First-principles data

Bi2Te3-type In2Te3 [R-3m, rhombohedral] by rev-vdW-DF2 → magnetic moment 0.00 μB per atom
Ti6In2O [C2/m, monoclinic], (1 0 0) face, top layer TiIn, then 2 Ti by r²SCAN → work function 4.31 eV
InGaZnO4 [P2/m, monoclinic], substitutional tin impurity at the gallium site adjacent to a substitutional silicon impurity at the gallium site, an ordered alloy by HSE → binding energy (positive if they attract) (Si_Ga(+1) + Sn_Ga(+1) → Si_Ga–Sn_Ga(+2)) -0.32 eV
HfZnNiAl [F-43m] by r²SCAN (remark: doubtful: two programs disagree under PBEsol) → electron-phonon coupling constant λ 0.530
Ti6Co5Pd [Immm, orthorhombic] by r²SCAN → magnetic moment 0.43 μB per atom
B [Pnnm] by r²SCAN → bulk modulus 227 GPa; vs observed: bulk modulus 227 GPa (γ (orthorhombic))
AuGeSi [Pmm2, orthorhombic] by r²SCAN → states at Fermi level with spin-orbit coupling 0.17 per eV per atom
VNiSb2 [Pnma, orthorhombic] by r²SCAN → computed band gap with spin-orbit coupling 0.00 eV
K3LiP2O7 [C2221, orthorhombic] by r²SCAN → electron Frohlich coupling 3.65, electron polaron binding 172 meV, electron polaron mass 1.2 m_e, hole Frohlich coupling 15.0, mean longitudinal polar phonon 45 meV
PbPdO2 [Imma, orthorhombic], mobile electrons by r²SCAN with spin–orbit coupling (remark: The undoped crystal's own electrons and holes change the coefficient by 10 μV/K or more up to 10²⁰ per cm³ at 300 K, up to 10²⁰ at 600 K and up to 10²⁰ at 900 K, and the second set's often at heavier doping and lower temperature too. Those values, of which some even have their sign reversed, hang on the overlap, and on giving electrons and holes the same relaxation time. r2SCAN can close a real gap. HSE06 gives these bands a gap of 0.94 eV) → highest power factor over relaxation time (with a coefficient of at least 100 microvolt per K, 300 K) 7.4 ×10¹⁰ W/(m K² s)
Pd3Zn [Pm-3m, cubic], -1.5% biaxial strain in the (001) plane by HSE (remark: without LO-TO splitting) → highest zone-center phonon 220 cm⁻¹
Pb3ZrTi2O9 [Cm, monoclinic], substitutional niobium impurity at the zirconium site by DD-RSH-CAM → transition level above valence band (+1/0) 3.29 eV, transition level below conduction band (+1/0) 0.71 eV
ilmenite-type MnGeO3 [R-3], -1.5% biaxial strain in the (0001) plane, other dimensions held by rigid-ion Morse (force field) → energy relative to the unstrained cell 7.304 meV/atom, mean in-plane stress, positive in tension -7.648 GPa
C5H9CdClN2S3 [P-1, triclinic] by r²SCAN+rVV10 → energy above hull 226 meV/atom, cohesive energy 4.03 eV/atom, density 2.06 g/cm³
glassy Hf-Ta-Si-O (cation ratio Hf:Ta:Si = 85:9:6) by r²SCAN+rVV10 (remark: a learned potential made the glass; this method failed its lab check; its conductivities tend to be low) → Allen-Feldman thermal conductivity at 300 K 0.844 W/(m K), thermal diffusivity at 300 K 0.334 mm²/s
CsKH2S2 [Pm, monoclinic], +2% biaxial strain in the (100) plane by HSE → computed smallest direct gap 3.994 eV
MgP4 [P21/c] by r²SCAN → hole mass (at 29° from c) 0.29 m_e, hole mass (along b) 0.62 m_e, hole mass (at 29° from the normal to the bc plane) 1.1 m_e
Gd2SCl4 [C2/c, monoclinic] by r²SCAN → highest mode slope 6.3 cm-1/GPa, highest mode Gruneisen parameter 1.03, least Gruneisen parameter of modes from 50 cm-1 0.89, bulk modulus 50 GPa
TlS2IO8 [C2/m, monoclinic] by r²SCAN → field gradient Vzz (I) -217 ×10²¹ V/m², field gradient's asymmetry (I) 0.08, quadrupole coupling size (I) 3610 MHz, highest NQR line (I) 1082 MHz
AgFe(CO3)2 [R-3, rhombohedral] by r²SCAN+U and HSE06 → highest polar longitudinal frequency 1558 cm-1
Ac2MnInO6 [C2/m, monoclinic] by r²SCAN+U → site moments (Mn) 3.35 μB
Ba3SrAs2N [Immm, orthorhombic] by r²SCAN+rVV10 → electrons per atom (filled shells, N 2p) 4.5, band centre from the Fermi level (filled shells, N 2p) -1.44 eV
NaLiNi(PO4)F [P21/c, monoclinic], at 300 K by r²SCAN+U → median free path (heat carriers) 16 nm, median speed (heat carriers) 3.3 km/s, median lifetime (heat carriers) 4.4 ps
Sr2PdO3 [Immm, orthorhombic] by r²SCAN shifted to the HSE06 gap → refractive index at long wavelengths 2.14, electronic permittivity 4.57, refractive index at 589 nm 2.23, birefringence at long wavelengths 0.199, birefringence at 589 nm 0.232, onset of direct absorption at 1 per μm 3.47 eV
rock-salt InAs, at 1 GPa by GFN1-xTB (tight binding) → volume 19.3 Å³ per atom; vs observed: InAs (F-43m) at ambient pressure: volume 27.79 Å³/atom (diffraction)
Li2PbGeSe4 [Cm] by r²SCAN → volume 24.4 Å³ per atom
ErNi2P2 [I4/mmm] by r²SCAN (remark: 4f moments left out) → magnetic moment 0.00 μB per atom
LaY7O12 [C2/c, monoclinic], substitutional nitrogen impurity at the oxygen site, site 8f at 0.11 0.13 0.76 by r²SCAN with HSE06 band edges → unpaired electrons (charge +3) 2, unpaired electrons (charge +2) 1, unpaired electrons (charge +1) 0.00, unpaired electrons (charge 0) 1, unpaired electrons (charge -1) 0.00
CsPrS2 [R-3m, rhombohedral], hydrogen at an interstitial site, in the growth that favours it most by r²SCAN+rVV10 with HSE06 band edges → formation energy with Fermi level in mid gap 1.31 eV
ScMg2Rh2 [Cmmm, orthorhombic] by r²SCAN → mean Bader charge (Sc) 1.56 e, mean Bader charge (Mg) 1.29 e, mean Bader charge (Rh) -2.07 e
fcc Ir, no spin by r²SCAN → volume 14.2 Å³ per atom; vs observed: Ir (Fm-3m): volume 14.15 Å³/atom (diffraction)
Zn2Cd3S3Te2 [R3m] by HSE → formation energy -0.68 eV per atom